CsNdO2 [P63/mmc]
functional: DFT-HSE06
remark: 4f levels left out
computed least direct gap: 4.32 eV
computed band gap with spin-orbit coupling: 4.21 eV

Ga2Pt2NbTa [#6]
functional: DFT-r2SCAN
computed least direct gap: 0.89 eV
computed band gap with spin-orbit coupling: 0.79 eV

IO3 [#2]
functional: DFT-HSE06
computed least direct gap: 3.50 eV
computed band gap with spin-orbit coupling: 3.46 eV
computed least direct gap with spin-orbit coupling: 3.49 eV

PuBiRb2Te4 [#10]
functional: DFT-HSE06
computed least direct gap: 1.71 eV

HoOCl [#129]
functional: DFT-HSE06
remark: 4f levels left out
computed least direct gap: 6.61 eV

Ba2ZnN2 [I4/mmm]
functional: DFT-HSE06
computed least direct gap: 1.34 eV
computed band gap with spin-orbit coupling: 1.22 eV

BiAgOS [#54]
functional: DFT-HSE06
computed least direct gap: 2.41 eV
computed band gap with spin-orbit coupling: 1.71 eV
computed least direct gap with spin-orbit coupling: 2.17 eV
lab value: BiAgOS (tetragonal ZrSiCuAs type, P4/nmm): band gap 1.5 eV (powder, diffuse reflectance UV-Vis)

CuLa3GeSe7 [#173]
functional: BLYP
computed least direct gap: 1.16 eV
lab value: band gap 2.0 eV (hexagonal, approximate value)